DFT results

| Compound | Space group | Case | Functional | Remark | Result | lab value |
|---|---|---|---|---|---|---|
| YCo6As4 | P-6m2 | - | DFT (r2SCAN) | - | Y-4d N(E_F) per eV per Y atom 0.20; Co-3d N(E_F) per eV per Co atom 0.55; As-4s N(E_F) per eV per As atom 0.016; As-4p N(E_F) per eV per As atom 0.19 | - |
| Nb2ZnC | P6_3/mmc | - | DFT (r2SCAN) | - | L* value 75; CIELAB red-green coordinate a* 5; b* 3; C* (CIELAB color) 6 | - |
| TlAgTeF6 | P3 | - | DFT (r2SCAN) | - | DOS effective mass m_d* of the conduction band 1.8 m_e; conduction band effective density of states N_c at 300 K 5.9e+19 cm^-3; energy of the next conduction band above the lowest one 1.22 eV; hole effective mass 12 m_e; effective hole mass for density of states calculations 18 m_e; effective density of states for holes at T = 300 K 1.9e+21 cm^-3 | - |
| ordered In0.5Ga0.25Al0.25As0.75P0.25 | Cm | (001) in-plane biaxial strain of +2%, no out-of-plane cell relaxation | MACE-MPA-0+D3(BJ) (machine-learned potential) | - | strain energy E_s 9.326 meV/atom; average of the two in-plane principal stresses (tension taken as positive) 2.868 GPa | - |
| LiNiO2 | C2/m | - | r2SCAN+U | - | rms displacement of Li along the a axis at 298 K 0.119 Å; square root of the b-axis mean-square displacement of Li at 298 K 0.113 Å; root mean square atomic displacement (Li, ∥ c, 298 K) 0.108 Å; rms displacement of Ni along the a axis at 298 K 0.058 Å; square root of the b-axis mean-square displacement of Ni at 298 K 0.050 Å; root mean square atomic displacement (Ni, ∥ c, 298 K) 0.063 Å | - |
| Mg5ZrTa3 | C2/m | C2/m-type order, 50% pairs of dissimilar atoms | hybrid DFT (HSE06) | doubtful: it includes the strain energy of another functional's geometry | E_f 0.13 eV/atom | - |
| AlTaO4 | C2/m | - | DFT (PBEsol) | - | shear modulus G 82 GPa; E 215 GPa | - |
| BaCa2(AsO4)2 | R-3 | - | Boltzmann equation in r2SCAN | - | ratio of coherence conductivity κ_c to total lattice thermal conductivity κ_L at 300 K (BTE with the r2SCAN functional) 18.83 %; highest-to-lowest directional ratio of lattice thermal conductivity κ_l at 300 K obtained by solving the BTE with r2SCAN force constants 1.17; lattice thermal conductivity along the least conductive direction at 300 K (r2SCAN) 1.88 W/mK; mean fractional phonon linewidth at T = 300 K from r²SCAN Boltzmann transport calculations 3.36 %; average lattice thermal conductivity at 300 K from the Boltzmann transport equation with r2SCAN 1.99 W/mK | - |
| BaAgNpO5 | C2/c | - | DFT (r2SCAN) | - | theoretical spin-orbit-corrected direct band-gap energy 0.72 eV | - |
| Ti4BN3 | Pm-3m | - | v2-sregTM | - | theoretical band gap 0.00 eV | - |
| Li3VS3Se | R3m | - | vdW-DF3-opt1 | - | E_f -1.14 eV/atom | - |
| (01-15) CoAuS2 surface | R-3m | outermost layer half a plane of Au, subsurface S | DFT (r2SCAN) | - | Δz of surface Au (positive away from the slab center) -0.85 Å | - |
| ordered Mg0.5Zn0.5O | Pmc2_1 | calculated at 600 K | DFT (r2SCAN) | - | κ_ph ∥ a 17 W/mK; lattice thermal conductivity along the b axis 12 W/mK; κ_L,c 14 W/mK | - |
| Na3Pr2SmSe6 | C2/m | - | r2SCAN+rVV10 | 4f levels left out | ΔE_hull 1 meV/atom; mass density 5.01 g/cm3 | - |
| Cs2CoCrSe4 | Fddd | - | r2SCAN+rVV10 | - | largest local spin moment inside an integration sphere 2.28 μB | - |
| VOF3 | P-42_1m | - | r2SCAN+U+rVV10 | - | mass density 3.36 g/cm3; formation energy ΔE_cp relative to the most competing phases 8 meV/atom | VOF3 (phase not stated): density = 2.459 g/cm³ (293 K, pycnometry) |
| zinc-blende CdSe | F-43m | Cd 3d core level, reference: cadmium, in space group 194 | DFT (r2SCAN) | - | BE relative to the VBM 404.23 eV; ΔBE -0.97 eV; initial-state component of the XPS chemical shift -1.97 eV; final-state contribution to the core-level shift 1.00 eV | - |
| GaAl3N4 | Pmn21 | interstitial H, in the growth that favours it most | r2SCAN with HSE06 band edges | - | defect formation energy at mid-gap 2.36 eV | - |
| Co2Al5 | P6_3/mmc | - | DFT (r2SCAN) | - | mean atomic volume 13.4 A^3/atom | volume = 13.67 Å³/atom (diffraction) |
| Sr2MnHfSe5 | Cmc2_1 | calculated at 600 K | r2SCAN+rVV10 | - | frequency below which phonons contribute 50% of κ_L 31 1/cm; frequency below which phonons contribute 90% of κ_L 106 1/cm | - |
| PtFe6Ni7 | P4/mmm | - | DFT (PBEsol) | - | DOS spin polarization near E_F -33.61 %; maximum atom-resolved spin moment 2.610 μB | - |
| ZrCu4Al8 | I4/mmm | - | DFT (r2SCAN) | metallic, and in good metals electrons carry most of the heat | Pugh's ratio B/G 1.80; longitudinal wave speed c_L 6.63 km s⁻¹; transverse sound velocity 3.74 km s⁻¹; v_m 4.16 km s⁻¹; T_D 509 K; theoretical minimum κ_L 1.3 W/mK | - |
| ordered SrCuInSe1.5S1.5 | Cm | - | DFT (PBEsol) | doubtful | directionally averaged hole effective mass (harmonic mean) 0.994 m_e | - |
| (10-11) U2Co3Be surface | P6_3/mmc | non-spin-polarized | DFT (PBEsol) | - | surface energy σ 2.74 J/m2 | - |